We ran r2SCAN on PrAlH6 [R-3m] and found that its incompressibility is 73 GPa.
We ran r2SCAN on HfGe [Cmcm] and found that its incompressibility is 136 GPa.
When mcconnellite (copper(I) chromite) is calculated with vdW-DF2, the incompressibility is 139 GPa. In experiments on CuCrO2 (R-3m), the bulk modulus is 156 GPa (delafossite, rhombohedral, powder, high-pressure XRD).
We ran r2SCAN on Fe2Pd7 [Fmmm] and found that its incompressibility is 180 GPa.
We ran r2SCAN on MnCu4Sn [F-43m] and found that its incompressibility is 126 GPa.
We ran r2SCAN on Ba3ScTi2O9 [P-3m1] and found that its incompressibility is 151 GPa.
We ran r2SCAN on MgIn2GeN4 [I-42m] and found that its incompressibility is 149 GPa.
When Li2BeSiTe4 [Ama2] is calculated with SevenNet-0 (machine-learned potential), the incompressibility is 28 GPa.
When La2Fe3Co [R-3m] is calculated with r2SCAN, the incompressibility is 82 GPa.
We ran r2SCANh, Reuss's bound, as under hydrostatic pressure on hedenbergite (CaFeSi2O6) and found that its incompressibility is 115 GPa. In the lab, CaFeSi2O6 (C2/c) shows a bulk modulus of 117 GPa (monoclinic clinopyroxene, single crystal, 300 K, single-crystal XRD in diamond anvil cell).
We ran r2SCAN+rVV10 on CaNb4O8 [Cm] and found that its incompressibility is 183 GPa.
We ran HSE06 on Rb5AuO2Te [P4/mmm] and found that its incompressibility is 21 GPa.
When Li2YInSeS3 [Pm] is calculated with PBEsol, the incompressibility is 50 GPa.
When NiCo2AsTe2 [Cmcm] is calculated with r2SCAN, the incompressibility is 33 GPa.
We ran r2SCAN on BaNb2O3(AsO4)2 [R-3m] and found that its incompressibility is 81 GPa.
When TiWCr2 [Fm-3m] is calculated with r2SCAN, the incompressibility is 239 GPa.
We ran r2SCAN on barium zinc oxide [P3_121] and found that its incompressibility is 93 GPa.
We ran r2SCAN on NaZn2(HPO4)(PO4) [P-1] and found that its incompressibility is 46 GPa.
We ran HSE06 on Mg2Hg2SSe3 [P3m1] (on the lattice of Mg2Cd2SSe3) and found that its incompressibility is 54 GPa.
When SmRuGe [P4/nmm] is calculated with r2SCAN, the incompressibility is 96 GPa.
We ran r2SCAN+U on GdCrTeO6 [P-31c] and found that its incompressibility is 158 GPa.
When Nb3Ni3C [Fd-3m] is calculated with r2SCAN, the incompressibility is 219 GPa.
We ran r2SCAN on AgCu2RuF8 [P-1] and found that its incompressibility is 50 GPa.
When CrPt3Si2 [P-62m] is calculated with r2SCAN, the incompressibility is 198 GPa.